Measured properties

Task: give the experimental result for Sr3BPO3 (P63/mmc, 16 atoms per cell, diffraction).
Answer: cell volume 304.3 Å³

Task: give the experimental result for CaTiO3 (Pnma, Z = 4, diffraction).
Answer: cell volume 223.6 Å³

Task: give the experimental result for SiC (21R, R3m, hexagonal axes, Z = 21).
Answer: cell volume 434.5 Å³

Task: give the experimental result for GdOBr (P4/nmm, Z = 2).
Answer: cell volume 123.1 Å³

Q: What cell volume has been measured for C3HCl2 (P21/c, Z = 4, 173 K, diffraction)?
A: 376.3 Å³.

Q: What cell volume has been measured for LaCuSO (P4/nmm, 8 atoms per cell, powder, X-ray diffraction)?
A: 136 Å³.

Task: give the experimental result for Be2SiO4 (R-3, hexagonal axes, 126 atoms per cell, 298 K, diffraction).
Answer: cell volume 1103 Å³

Q: What cell volume has been measured for Cs2TiBr6 (K2PtCl6 type, Fm-3m, 36 atoms per cell, X-ray powder diffraction)?
A: 1181 Å³.